Calculated properties

formula & space group & case & functional & remark & result & observed \\
\hline
Hf5Ni3Sb5Tc2 & C2 & species: O2 & DFT-r2SCAN & - & −ΔE_rxn for O2 uptake 10.51 eV per molecule; gravimetric O2 uptake in the first step 1.3 % & - \\
AuKTe & Pmma & - & r2SCAN+rVV10 & - & volume 32.8 Å^3/atom & AuKTe (P63/mmc): volume 30.36 Å³/atom (diffraction) \\
ORb2 & Pnma & - & DFT-HSE06 & - & theoretical E_gap 3.39 eV & - \\
MoNb & Cmme & - & MACE-MPA-0 (machine-learned potential) & without LO-TO splitting & maximum zone-center phonon frequency (no LO-TO splitting) 238 1/cm & - \\
Ti2PoO6 & P-31m & - & DFT-r2SCAN & - & electron effective mass m* 0.82 m0 & - \\
LiO2Ta & R3m & - & DFT-PBEsol & - & theoretical lowest direct bandgap 1.96 eV & - \\
SnSi7C8 & Pm & - & DFT-PBEsol & - & static εr 11.1 & - \\
hcp Ti & - & - & GFN1-xTB (tight binding) & - & minimum optical phonon frequency ω_min at the Γ point (imaginary modes negative) 151.9 1/cm & - \\
LaPS4 & P42/mnm & - & r2SCAN+rVV10 & - & theoretical E_gap 1.88 eV & - \\
MgBe2Cl6 & C2/m & - & DFT-HSE06 & - & theoretical lowest direct bandgap 6.40 eV & - \\
AlCOSc & P63mc & - & DFT-HSE06 & - & theoretical lowest direct bandgap 3.47 eV; density 3.59 g/cm³ & - \\
Na2BiSbO6 & R3 & - & DFT-r2SCAN & - & Fröhlich coupling constant for electrons 1.73; large electron polaron binding energy 105.2 meV; average energy of the polar LO modes 60 meV; high-frequency relative permittivity used in polaron modelling 3.58; zero-frequency permittivity ε(0) used in polaron modelling 8.5 & - \\
Na2Se2 & P63/mmc & - & DFT-r2SCAN & - & density 3.35 g/cm³; energy above the lowest-energy combination of other phases -15 meV per atom; E_coh per atom 2.80 eV atom⁻¹ & density 3.35 g/cm³ (Li2O2 type) \\
CaCsO4P & I-4 & - & r2SCAN+rVV10 & - & formation energy from the elements -2.82 eV atom⁻¹ & - \\
TiFeGe & Pnma & - & DFT-r2SCAN & - & density 6.83 g/cm³; energy above the lowest-energy combination of other phases -49 meV per atom; E_coh per atom 4.92 eV atom⁻¹; N(EF) 0.25 per eV per atom & - \\
Au5Cs4K & R-3m & - & DFT-PBE & - & density 5.31 g/cm³; energy above the lowest-energy combination of other phases 18 meV per atom; E_coh per atom 2.19 eV atom⁻¹ & - \\
antifluorite K2Te & - & +2% uniaxial strain along [001], other dimensions held & DFT-r2SCAN & - & electron effective mass m* 0.32 m0 & - \\
zinc-blende GaP & - & at 0.5 GPa & DFT-PBEsol & - & volume 20.0 Å^3/atom & GaP (F-43m) at ambient pressure: volume 20.24 Å³/atom (diffraction) \\
cubic antiperovskite Ca3NSb & - & - & DFT-PBEsol & - & formation energy from the elements -1.18 eV atom⁻¹ & - \\
AgCuIn2 & P-3m1 & - & PET-OMat-S (machine-learned potential) & without LO-TO splitting & maximum zone-center phonon frequency (no LO-TO splitting) 181 1/cm & - \\
NaCl-type AsSn & - & at 3 GPa & DFT-r2SCAN & - & volume 22.9 Å^3/atom & - \\
Ga2SiF6 & Fm-3m & - & r2SCAN+rVV10 & - & volume 14.2 Å^3/atom & - \\
Ge4PbSn & I-4m2 & - & PET-OMAD-S (machine-learned potential) & - & minimum optical phonon frequency ω_min at the Γ point (imaginary modes negative) 35.71 1/cm & - \\
GaN2Ta & P3m1 & - & DFT (LDA) & - & electronic DOS in a window of about ±0.2 eV centered on the Fermi energy 0.427 states/eV per atom; average electron speed at the Fermi level 3.934 10⁵ m/s & - \\
K3Li5S4 & P-43m & - & PET-OMAD-S (machine-learned potential) & - & formation energy from the elements -1.04 eV atom⁻¹ & - \\
NaSnCl3 & R-3 & - & DFT-r2SCAN & - & total magnetic moment per atom 0.00 μB per atom & - \\
FeSiTi & P-62m & - & DFT-r2SCAN & - & volume 13.2 Å^3/atom & FeSiTi (Ima2): volume 13.23 Å³/atom (diffraction) \\
BrFGe & Pnma & - & the Bethe-Salpeter equation (on r2SCAN's bands) & - & BSE binding energy of the lowest singlet exciton 0.818 eV; E(first bright exciton) − E(S1) 4 meV; total oscillator strength f_tot of the first bright exciton 12.51 per nm³; oscillator strength f of the lowest-energy bright exciton, maximized over light polarization 37.5 per nm³; ΔEST 404.3 meV & - \\
ZrSiO4 & I41/amd & - & vdW-DF & - & theoretical E_gap 4.38 eV & band gap 7.1 eV (estimate from synchrotron-excited luminescence spectra) \\
LiNO3 & R-3c & - & r2SCANh & - & theoretical E_gap 4.78 eV & - \\
AuPdSbSn & P3m1 & - & DFT-PBEsol & - & (ρλ)_avg over directions 11.54 10⁻¹⁶ Ω m²; (ρλ)_ab 10.22 10⁻¹⁶ Ω m²; ρ × λ parallel to the c axis 15.53 10⁻¹⁶ Ω m²; Poisson's ratio νH in the Hill approximation 0.370; longitudinal sound speed in the polycrystalline material 3.714 km/s; isotropic aggregate VS 1.685 km/s & - \\
Tl2Hg3S4 & P3m1 & - & r2SCAN+rVV10 & - & density 7.86 g/cm³; E_coh per atom 2.38 eV atom⁻¹ & - \\